Calculations on Bi₃₁RhO₃₂Se₁₆ [P4mm, tetragonal] with DFT-r2SCAN yield a formation energy of -1.01 eV per atom.
Calculations on NH₄LuP₂O₇ [P2₁/c, monoclinic] with DFT-r2SCAN yield a formation energy of -2.09 eV per atom.
With PBEsol+D3(BJ), we obtain for BaAg₂ [P6/mmm, hexagonal] a formation energy of -0.19 eV per atom.
With DFT-HSE06, we obtain for Ca₂H₂O [P3̄m1, trigonal] a formation energy of -1.51 eV per atom.
Calculations on Sn2PtSe3S3 [P1] with rev-vdW-DF2 yield a formation energy of -0.44 eV per atom.
With DFT-r2SCAN, we obtain for BeAl₂SnN₄ [Pc, monoclinic] a formation energy of -1.03 eV per atom.
With r2SCAN+D3(BJ)-ATM+SOC, we obtain for CaMgAg2Au3 [C2] a formation energy of -0.48 eV per atom.
With optB86b-vdW, we obtain for CuInTe₂ [I4̄2d, tetragonal] (remark: doubtful: it includes the strain energy of another functional's geometry) a formation energy of -0.21 eV per atom. Experiment gives it a formation enthalpy of -107.1 kJ/mol.
Calculations on Nb₆AlSn [Pm3̄, cubic] with DFT-r2SCAN yield a formation energy of -0.22 eV per atom.
With DFT-r2SCAN, we obtain for LaPd₂Au [R3̄m, rhombohedral] a formation energy of -0.73 eV per atom.
With DFT-PBEsol, we obtain for Rh₂B₃ [P6₃/mmc, hexagonal] a formation energy of -0.18 eV per atom.
With MACE-MPA-0+D3(BJ) (machine-learned potential), we obtain for BiBr₂I [C2/m, monoclinic] a formation energy of -0.98 eV per atom.
Calculations on Ca₂Pt₂In [Immm, orthorhombic] with DFT-r2SCAN yield a formation energy of -0.97 eV per atom.
Calculations on HfZrPtSe3STe2 [Cm] with DFT-r2SCAN (remark: doubtful: it includes the strain energy of another functional's geometry) yield a formation energy of -1.00 eV per atom.
Calculations on PbCl2-type SnCl₂ with vdW-DF-cx yield a formation energy of -1.16 eV per atom. In the lab, it shows a formation enthalpy of -328 kJ/mol, or -1.133 eV/atom (298 K).
With SOGGA11, we obtain for LaScS₂ [P4/mmm, tetragonal] a formation energy of -1.96 eV per atom.
Calculations on Pt7SnP2 [I4/mmm] with DFT-r2SCAN yield a formation energy of -0.38 eV per atom.
With DFT-PBEsol, we obtain for HfTaCu [I4mm, tetragonal] a formation energy of 0.05 eV per atom.
Calculations on ScTaMo₄ [F4̄3m, cubic] with SOGGA yield a formation energy of 0.00 eV per atom.
With TM, we obtain for In4N2PAs [Pmm2] a formation energy of 0.08 eV per atom.
Calculations on IrAuSn₄ [P4/mmm, tetragonal] with DFT (LDA) yield a formation energy of -0.15 eV per atom.
With MS2, we obtain for MgB₄ [Pnma, orthorhombic] a formation energy of -0.14 eV per atom. When MgB4 (Pnma) is measured, the formation enthalpy is -71.93 kJ/mol, or -0.1491 eV/atom (calorimetry).
With AM05, we obtain for MnCoN2 [I-42d] (remark: doubtful: it includes the strain energy of another functional's geometry) a formation energy of -0.39 eV per atom.
With DFT-r2SCAN, we obtain for Rb₄ZnSi₂O₇ [P1̄, triclinic] a formation energy of -2.33 eV per atom.
With r2SCAN+rVV10, we obtain for C₇H₈BrCuNO [P1̄, triclinic] a formation energy of -0.17 eV per atom.
Calculations on BiSbGe₂O₇ [C2, monoclinic] with DFT-r2SCAN yield a formation energy of -1.59 eV per atom.
With DFT-r2SCAN, we obtain for InP₃ [R3̄m, rhombohedral] a formation energy of -0.14 eV per atom.
Calculations on LaP₃N₆ [Pa3̄, cubic] with DFT-r2SCAN yield a formation energy of -0.91 eV per atom.
With r2SCAN+rVV10, we obtain for BiAuTe₂ [Pnma, orthorhombic] a formation energy of -0.06 eV per atom.
Calculations on Ba₂AlGe₂ [C2/m, monoclinic] with DFT-r2SCAN yield a formation energy of -0.58 eV per atom.
Calculations on MgV₄O₁₀ [Pm, monoclinic] with r2SCAN+U yield a formation energy of -2.46 eV per atom.
With r2SCAN+rVV10, we obtain for AcCuUS₅ [C2/c, monoclinic] a formation energy of -1.45 eV per atom.